Computed values

## Mn$_{4}$Pd$_{8}$MgGaBi$_{2}$ (C2/m)
HSE06 hybrid DFT results
energy of formation: -0.66 eV per atom

## MnInSn$_{2}$S$_{5}$ (P2$_{1}$)
r²SCAN+rVV10 results
energy of formation: -0.62 eV per atom

## K4Pa3NpO12 (Im-3m)
r2SCAN meta-GGA results
energy of formation: -3.27 eV per atom

## C$_{13}$H$_{15}$BrNO$_{5}$Re (P$\bar{1}$)
r²SCAN+rVV10 results
energy of formation: -0.35 eV per atom

## Sr$_{2}$Fe$_{2}$BiSbN (Cm)
PET-OMat-S (machine-learned potential) results
energy of formation: -0.46 eV per atom

## Cr3AlB4 (Pmmm)
r2SCAN meta-GGA results
energy of formation: -0.38 eV per atom

## gamma-Fe2SiO4 (Fd-3m)
r²SCAN+U results
energy of formation: -2.19 eV per atom
measured: formation enthalpy -351.9 kcal/mol (spinel)

## CeMoO$_{4}$Cl (Pc)
HSE06+D3 results
remark: D3 may have made this false
energy of formation: -2.60 eV per atom

## MgZn$_{3}$STe$_{3}$ (R3m)
PET-MAD-S 1.6 (machine-learned potential) results
energy of formation: -0.78 eV per atom

## Sc$_{8}$HfN$_{6}$ (R$\bar{3}$)
r2SCAN meta-GGA results
energy of formation: -1.73 eV per atom

## TiTaCo$_{2}$Al$_{4}$ (P4mm)
DFT-LDA results
energy of formation: -0.37 eV per atom

## A15 Mo$_{3}$Ga
r²SCAN+rVV10 results
energy of formation: -0.20 eV per atom
measured: formation enthalpy -66.4 kJ/mol (powder, high-temperature direct synthesis calorimetry)